With PET-OMat-S+D3(BJ) (machine-learned potential), we obtain for a 2D sheet of monoclinic ZrHfSSe3 (Cm, no. 8) (2 layers) a cleaving energy of 0.44 J m⁻². Calculations on rhombohedral ordered Zn0.25Hg0.75Te (R3m, no. 160) with r²SCAN yield a frequency of the lowest Γ-point optical mode (negative values denote imaginary frequencies) of 17.64 cm-1. With r2SCAN+D4, we obtain for monoclinic BaN6 (P21/m, no. 11) a unit-cell parameter a of 5.437 Å, a cell length b of 4.368 Å, a unit cell dimension c of 9.599 Å and a β angle of 99.33 deg. Experiment gives it a = 5.448, b = 4.399, c = 9.613 Å (single crystal, single-crystal X-ray diffraction, on the paper's own axes). With r²SCAN, we obtain for FeIr (Pnma) a ρλ figure of merit along the worst transport axis of 28.1 ×10⁻¹⁶ Ω m². With r²SCAN, we obtain for Pd2Zn3 (R-3m) a ⟨q_Bader⟩(Pd) of -0.52 e and a ⟨q_Bader⟩(Zn) of 0.35 e. With PBEsol, we obtain for La4O (Pm-3m) (-2.4% biaxial strain in the (110) plane) an atomic volume of 25.6 Å3/atom. Calculations on A-type Lu2O3 (P-3m1) with MACE-MPA-0 (machine-learned potential) yield a ΔEf of -3.77 eV per atom. In experiments on Lu2O3 (C-type, Ia-3), the formation enthalpy is -1878 kJ/mol. Calculations on cubic AlRuNiFe (F-43m, no. 216) with r²SCAN yield a calculated electronic band gap of 0.00 eV.